Compound  Symmetry  Case  Functional  Result  experiment
WHfN2  P-6m2  -  r2SCAN  lowest zone-center optical phonon frequency (negative if imaginary) 126.0 1/cm  -
Li$_{2}$CN$_{2}$  I4/mmm, #139  -  PBEsol  lowest zone-center optical phonon frequency (negative if imaginary) 285.5 1/cm; κ$_{L}$ perpendicular to c at 300 K 16.61 W/(m·K)  -
AlB2N3  I-4m2  -  PBEsol  lowest zone-center optical phonon frequency (negative if imaginary) 330.2 1/cm; orientation-averaged phonon thermal conductivity at 300 K 190.0 W/(m·K); κ$_{L}$ perpendicular to c at 300 K 219.8 W/(m·K); direction-averaged lattice contribution to the thermal conductivity at 300 K with every element isotopically pure 202.8 W/(m·K)  -
BAl2As2Sb  I-4m2  -  PET-OMAD-S+D3(BJ) (machine-learned potential)  lowest zone-center optical phonon frequency (negative if imaginary) 62.63 1/cm  -
NaS$_{4}$I  I4$_{1}$/amd, #141  -  PBEsol  lowest zone-center optical phonon frequency (negative if imaginary) -126.2 1/cm  -
LiZnN  F-43m, #216  pressure: 15 GPa  PET-MAD-S 1.6 (machine-learned potential)  lowest zone-center optical phonon frequency (negative if imaginary) 408.0 1/cm; orientation-averaged phonon thermal conductivity at 300 K 30.04 W/(m·K); direction-averaged lattice contribution to the thermal conductivity at 300 K with every element isotopically pure 40.30 W/(m·K)  -
rock-salt ScAs  Fm-3m  -2.4% biaxial strain in the (001) plane  r2SCAN  lowest zone-center optical phonon frequency (negative if imaginary) 221.0 1/cm; basal-plane resistivity due to electron-phonon scattering at 300 K 13.82 micro-ohm cm; c-axis electron-phonon resistivity at 300 K 16.99 micro-ohm cm; λ$_{ep}$ 0.102; electron MFP at 300 K 33.18 nm  unstrained ScAs (Fm-3m): resistivity 219 μΩ cm (powder, 300 K, four-lead)
3R-CuInO$_{2}$  -  pressure: 1.5 GPa  PBE  lowest zone-center optical phonon frequency (negative if imaginary) 122.8 1/cm  -
WRuSi  F-43m, #216  -  r2SCAN  lowest zone-center optical phonon frequency (negative if imaginary) 208.4 1/cm  -
PbSnTe$_{2}$  P4/mmm, #123  +1.5% uniaxial deformation along [100]  vdW-DF  lowest zone-center optical phonon frequency (negative if imaginary) -58.76 1/cm  -
BaMg2Sb2  P-3m1  -  PBEsol  lowest zone-center optical phonon frequency (negative if imaginary) 69.97 1/cm; orientation-averaged phonon thermal conductivity at 300 K 6.333 W/(m·K); κ$_{L}$ perpendicular to c at 300 K 6.512 W/(m·K); lattice thermal conductivity parallel to c (300 K) 5.976 W/(m·K); direction-averaged lattice contribution to the thermal conductivity at 300 K with every element isotopically pure 6.453 W/(m·K)  -
InBPSb  R3m, #160  -  vdW-DF-C09  lowest zone-center optical phonon frequency (negative if imaginary) 59.53 1/cm  -
Ag$_{2}$PbAsI  P3m1, #156  biaxially strained by +1.5% in the (0001) plane  PBEsol  lowest zone-center optical phonon frequency (negative if imaginary) 21.72 1/cm  -
alpha-Ti  P63/mmc  -  PBE  lowest zone-center optical phonon frequency (negative if imaginary) 129.9 1/cm  -
LiZnP  F-43m  -  PBE  lowest zone-center optical phonon frequency (negative if imaginary) 225.0 1/cm  -
AuCu3-type ScGa$_{3}$  -  biaxially strained by -1.5% in the (111) plane  PET-OMAD-S (machine-learned potential)  lowest zone-center optical phonon frequency (negative if imaginary) 126.2 1/cm  -
half-Heusler TaFeSb  -  -  TPSS  lowest zone-center optical phonon frequency (negative if imaginary) 183.8 1/cm  -
TaNbMo  P3m1, #156  -  r2SCAN  lowest zone-center optical phonon frequency (negative if imaginary) 138.7 1/cm  -
PtS  -  sheet  SevenNet-0 (machine-learned potential)  lowest zone-center optical phonon frequency (negative if imaginary) 62.65 1/cm  -
Y$_{3}$Sc$_{4}$InN$_{8}$  Pmmm, #47  -  PBEsol  lowest zone-center optical phonon frequency (negative if imaginary) -92.63 1/cm  -
Cu$_{3}$Bi$_{2}$  P-3m1, #164  -  PBEsol  lowest zone-center optical phonon frequency (negative if imaginary) 60.16 1/cm  -
marcasite-type RuAs2  Pnnm  -1% biaxial strain in the (001) plane  PBEsol  lowest zone-center optical phonon frequency (negative if imaginary) 130.0 1/cm; orientation-averaged phonon thermal conductivity at 300 K 41.55 W/(m·K); direction-averaged lattice contribution to the thermal conductivity at 300 K with every element isotopically pure 44.34 W/(m·K)  unstrained RuAs2 (Pnnm): thermal conductivity 16 W/(m K) (polycrystal, 295 K, laser flash)
LuTl$_{3}$  Pm-3m, #221  -  PET-OMAD-S (machine-learned potential)  lowest zone-center optical phonon frequency (negative if imaginary) 54.66 1/cm  -
K$_{3}$Sb  P6$_{3}$/mmc, #194  -  PBEsol  lowest zone-center optical phonon frequency (negative if imaginary) 37.05 1/cm  -